Simulation summary

[r²SCAN] cubic NiP2(110) (No. 205), terminated by P over Ni2P2: vertical relaxation of surface phosphorus (negative towards the centre of the slab) = -0.03 angstrom
[r2SCAN+rVV10] ScAgBaTe3 (No. 11), calculated at 300 K: wavenumber below which modes carry 50% of the heat in a polycrystal with 100 nm grains = 37 cm^-1, wavenumber below which modes carry 90% of the heat in a polycrystal with 100 nm grains = 109 cm^-1
[r²SCAN] CaBiO3 (R3): electronic contribution to the dielectric constant = 6.03, ionic dielectric constant = 14.6, index of refraction (n) = 2.46, birefringence Δn = 0.020, electronic zero-frequency reflectivity R(0) = 0.177, electronic polarizability = 11.2 Å³ per formula unit
[r²SCAN] K8Au2OSe (Cmmm): imaginary part of the interband dielectric function at 0.5 eV = 19, imaginary part of the interband dielectric function at 0.75 eV = 13, imaginary part of the interband dielectric function at 1 eV = 3.7, imaginary part of the interband dielectric function at 1.25 eV = 1.2, imaginary part of the interband dielectric function at 1.5 eV = 0.51, imaginary part of the interband dielectric function at 2 eV = 1.0
[r2SCAN+rVV10] NiSi2(110)/ML antimonene junction: work per unit area to rigidly separate the interface = 0.572 J/m^2, equilibrium interlayer distance deq = 2.70 angstrom, WF of the contact = 4.86 eV, VL shift on addition of the two-dimensional layer = -0.634 eV
[r2SCAN+rVV10] MoC(10-11)/PtSi(101): work per unit area to separate the interface into two free surfaces = 3.21 J/m^2, d_min (film–substrate) = 1.94 angstrom, Φ(film) − Φ(substrate) = -1.11 eV
[r²SCAN] ZnIn2SnF6 (R-3): closest Zn–F contact distance = 2.04 angstrom, closest In–F contact distance = 2.35 angstrom, closest Sn–F contact distance = 2.53 angstrom
[LDA] Al2RuTi (No. 216): lowest Γ-point phonon frequency excluding acoustic modes (imaginary reported as negative) = 192.5 cm^-1
[r²SCAN] IrPTe (Pbca): elastic modulus c11 = 355 GPa, elastic modulus c12 = 71.3 GPa, elastic modulus c13 = 77.3 GPa, elastic modulus c22 = 332 GPa, elastic modulus c23 = 70.8 GPa, elastic modulus c33 = 299 GPa
[r²SCAN] GaRh2Mg3 (No. 227): Vzz(Ga) = -4.74 ×10²¹ V/m², gallium electric field gradient (EFG) asymmetry parameter = 0.00, magnitude of the Ga quadrupole coupling constant = 19.6 MHz, maximum gallium nuclear quadrupole resonance (NQR) frequency = 9.79 MHz
[r2SCAN+U] V2TiO6 (No. 136): rigidity modulus = 125 GPa, modulus of elasticity in tension = 322 GPa
[r2SCAN with HSE06 band edges] AlCu2BSe4 (No. 82), Mg on the Al site, in the growth regime where the defect forms most readily: E_form (EF at midgap) = -0.27 eV
[SCAN] Cs2AgBiCl6 double perovskite (Fm-3m): volume = 31 Å^3/atom [lab value: volume = 31.43 Å³/atom (293 K, diffraction)]
[r2SCAN+U] NiCr2O7 (P21/c): rigidity modulus = 17 GPa, modulus of elasticity in tension = 41 GPa
[r2SCAN+rVV10] AuSeO3Cl (No. 2), hole trapped by its own lattice distortion: self-trapping energy = 0.12 eV, Et − Ev = 0.57 eV, structural distortion energy ΔE_dist = 0.45 eV, barrier height for site-to-site hopping = 0.12 eV
[HSE] Pb2SeTe (No. 6), Sb on the Te site (site 2 of 3), 1 out of 6 (remark: doubtful: it includes the strain energy of another functional's geometry): ΔE_sub = 1.5 eV
[r2SCAN+U] PuGaTl2Br6 (No. 14): total magnetic moment per atom = 0.5 Bohr magnetons per atom
[r2SCAN+rVV10 shifted to the HSE06 gap] C32H40Cl4N2Pd (P-1): static index of refraction (electronic only) = 1.74, electronic contribution to the dielectric constant = 3.04, real refractive index (589 nm) = 1.78, long-wavelength birefringence = 0.135, Δn(589 nm) = 0.148, Vd = 29
[r2SCAN+rVV10] cubic CdSe(100)/Sr3Ti2O7(001): work per unit area to separate the interface into two free surfaces = 0.68 J/m^2, d_min (film–substrate) = 2.18 angstrom, dipole-induced potential shift at the interface = 2.04 eV
[r²SCAN] GaPt2Mg (No. 139): number of electrons in occupied 5d states per Pt atom = 9.1, barycentre of the filled part of the Pt 5d band referenced to the Fermi energy = -3.94 eV, number of electrons in occupied 4s states per Ga atom = 1.3, barycentre of the filled part of the Ga 4s band referenced to the Fermi energy = -7.63 eV, number of electrons in occupied 4p states per Ga atom = 2.6, barycentre of the filled part of the Ga 4p band referenced to the Fermi energy = -4.55 eV
[GGA-PBEsol] Pt5PdGe3 (No. 38): formation energy = -0.4 eV atom⁻¹
[r2SCAN+rVV10] Ti3Pb2O8 (No. 12): volume = 14 Å^3/atom
[r2SCAN+D3(BJ)] InAl3Se10 (No. 1): volume = 26 Å^3/atom
[r2SCAN+D3(BJ)+SOC] Sn2RuLa5 (No. 55) (remark: doubtful: it includes the strain energy of another functional's geometry): formation energy = -0.7 eV atom⁻¹